Computed values

Crystal, Space group, Case, Functional, Remark, Result, experiment
WPu3Na4N8, "C2/m, no. 12", -, r2SCAN, -, computed band gap with SOC 0.00 eV, -
β-Si3N4, P63/m, C on Si's site next to interstitial O, HSE06, C_Si–O_i(+2) can rearrange into a lower defect; C_Si–O_i can rearrange into a lower defect; the host may rearrange around C_Si–O_i(+2); another spin is within 0.1 eV, M_tot (q = +2) 0 μ_B, -
GeSbTe3, R-3, -, HSE06, -, computed bandgap 0.5 eV, -
TlPdMg4, "I422, no. 97", -, HSE06, -, lowest zone-center optical phonon frequency (negative if imaginary) 68.67 cm⁻¹, -
Bi2La5Sb2, "Cmce, no. 64", -, r²SCAN+rVV10, -, N_5d(E_F) of La in states/(eV·La atom) 1.29; N_4f(E_F) of La in states/(eV·La atom) 0.10; N_6s(E_F) of Bi in states/(eV·Bi atom) 0.008; N_6p(E_F) of Bi in states/(eV·Bi atom) 0.11; N_5s(E_F) of Sb in states/(eV·Sb atom) 0.010; N_5p(E_F) of Sb in states/(eV·Sb atom) 0.12, -
Ca2CuZn3, R-3m, -, PET-MAD-S 1.6 (machine-learned potential), -, lowest zone-center optical phonon frequency (negative if imaginary) 83.19 cm⁻¹, -
SiO2, "C2, no. 5", -, PBEsol, without LO-TO splitting, highest Γ-point phonon frequency 1174 cm⁻¹, "SiO2 (rutile (stishovite), P42/mnm): highest zone-centre phonon 967 cm⁻¹ (Raman scattering)"
BeGeAsP, "I212121, no. 24", -, r²SCAN shifted to the HSE06 gap, -, refractive index in the long-wavelength limit 3.15; high-frequency relative permittivity 9.91; real refractive index (589 nm) 3.53; static electronic birefringence 0.047; birefringence value (Δn) at λ = 589 nm 0.071; absorption threshold for vertical transitions at α = 1 μm⁻¹ 2.67 eV, -
SrAu3Be, P4/nmm, -, r2SCAN, -, EFG tensor eigenvalue V_zz for Sr 1.41 ×10²¹ V/m²; electric field gradient asymmetry η at the strontium nucleus 0.00; magnitude of the Sr quadrupole coupling constant 10.4 MHz; highest ν_NQR(Sr) 1.74 MHz; EFG tensor eigenvalue V_zz for Be -0.29 ×10²¹ V/m²; electric field gradient asymmetry η at the beryllium nucleus 0.00, -
VSrLi3N3, "R-3, no. 148", -, r2SCAN, -, EFG tensor eigenvalue V_zz for Li -0.147 ×10²¹ V/m²; electric field gradient asymmetry η at the lithium nucleus 0.64; magnitude of the Li quadrupole coupling constant 0.142 MHz; highest ν_NQR(Li) 0.076 MHz; EFG tensor eigenvalue V_zz for Sr -5.38 ×10²¹ V/m²; electric field gradient asymmetry η at the strontium nucleus 0.00, -
CoTa, "Pm-3m, no. 221", -2% biaxial strain parallel to (001), SOGGA, not the ground state, mean atomic volume 14 Å³ per atom, -
CsCl-type CsI, -, P = 0.5 GPa, PBEsol, -, polycrystalline Poisson's ratio ν (Hill average) 0.251; longitudinal sound velocity v_l (polycrystalline) 2.380 km s⁻¹; transverse sound velocity v_t of the polycrystalline aggregate 1.373 km s⁻¹; Debye temperature from elastic constants 128.5 K, "CsI (CsCl structure, Pm-3m) at ambient pressure: transverse speed of sound 1.267 km/s (polycrystal, derived from elastic constants and density, VRH average); CsI (CsCl type, Pm-3m) at ambient pressure: Poisson's ratio 0.26, longitudinal speed of sound 2.225 km/s (286 K, Hill average of single-crystal elastic constants, ultrasonic pulse); CsI (Pm-3m) at ambient pressure: Debye temperature 124 K (single crystal, calorimetric, specific heat at 1.7-20 K)"
InCuPtNi, "F-43m, no. 216", -, r2SCAN, -, "number of 3d electrons per nickel atom in filled states 9.0; nickel 3d band centre (filled states only, Fermi level at zero) -1.41 eV; number of 5d electrons per platinum atom in filled states 9.1; platinum 5d band centre (filled states only, Fermi level at zero) -3.62 eV; number of 3d electrons per copper atom in filled states 9.7; copper 3d band centre (filled states only, Fermi level at zero) -2.65 eV", -
ordered InP0.25As0.25Sb0.5, "Pmm2, no. 25", -, PBEsol, -, mean atomic volume 31 Å³ per atom, -
In2Al2AsSb3, P-4m2, -, HSE06, -, bulk elastic modulus 53 GPa, -
La2HTe2F, P-6m2, -, r2SCAN, -, energy above the convex hull 11 meV per atom; cohesion energy 4.87 eV/atom; ρ 6.45 g/cc; formation energy with SOC -2.265 eV/atom, -
HNiOF, "R3m, no. 160", "Bi on the Ni site (Bi_Ni), on 1 of 7 sublattice sites", PBEsol+U, -, M_tot per cell 11 μ_B; largest single-site spin moment (m_max) 1.697 μ_B, -
(100) InZn2LaMg surface, "I-4m2, no. 119", 4.4 Å thick film, HSE06, -, DOS within ~0.2 eV of E_F 0.761 states/eV per atom, -
MoO3/PbI2 vdW heterojunction, -, -, r²SCAN+rVV10, "unreliable, as it has next to no gap", E_b 6.92 meV Å⁻²; interface spacing 3.18 Å; interface dipole energy 0.449 eV, -
Ag8Y, "I4/mmm, no. 139", -, r2SCAN, -, width of the hyperbolic frequency range 0.00 eV; absorptive part ε_2 of the interband dielectric function averaged from 800 to 2500 nm 47, -
Mn3Rh4Sb, I4/mmm, -, r2SCAN, -, abs(m_spin) on Mn (SOC) 3.97 μ_B; abs(m_spin) on Rh (SOC) 0.54 μ_B; net μ_spin (SOC) 14.09 μB per formula unit, -
(110) ordered Mg2.5Zn0.5Cu2 surface, "P4/mmm, no. 123", 8.8 Å thick film, optPBE-vdW, doubtful: it includes the strain energy of another functional's geometry, specific surface energy 0.9 J/m², -
W5Ta3, "R32, no. 155", -, TM, -, mean atomic volume 17 Å³ per atom, -
Fe5Pt3, Cmmm, "Cu substituting for Pt (next to 8 Fe and 4 Pt), 1 in 12", r²SCAN+rVV10, -, ΔE_sub 0.6 eV, -